r2SCAN+rVV10 with HSE06 band edges run on chalcopyrite MgGeAs2(100) contacted by α-Ti3SiC2(0001) (remark: this method failed a lab check: a barrier's change between two metals on one substrate) finished: electron barrier height = 0.783 eV, hole barrier height = 0.730 eV
DFT-LDA run on ZrSiTe (P4/nmm, tetragonal) finished: atomic volume = 20 Å³/atom [experiment: volume 21.58 Å³/atom (diffraction)]
r2SCAN+rVV10 run on AgInTeS (110) (I2_12_12_1, orthorhombic), top layer S, then AgIn, from the bulk band edges finished: surface electron affinity = 4.9 eV
r2SCAN+rVV10 run on CuGa2Se3Br (Cm, monoclinic) finished: energy above the hull (EAH) = 25 meV atom⁻¹, cohesive energy = 3.48 eV atom⁻¹, ρ = 5.13 g cm⁻³
r2SCAN+rVV10 run on AgCrTe2 (R3m), at 300 K finished: median mean free path of heat carriers = 81 nm, median vg (heat carriers) = 1.6 km s⁻¹, median τ of heat-carrying phonons = 50 ps
r2SCAN+U run on CuCoCrO4 (P4_122, tetragonal) finished: formation enthalpy = -1.5 eV atom⁻¹
r2SCAN+U run on Rb2NaMoF6 (Fm-3m, cubic) finished: square root of the per-axis mean-square displacement (MSD) of Rb at 0 K = 0.052 Å, square root of the per-axis mean-square displacement (MSD) of Na at 0 K = 0.059 Å, square root of the per-axis mean-square displacement (MSD) of Mo at 0 K = 0.036 Å, square root of the per-axis mean-square displacement (MSD) of F at 0 K = 0.074 Å
r2SCAN+rVV10 run on La4BiSbSe2 (P2/m, monoclinic) finished: calculated band gap Eg = 0.0 eV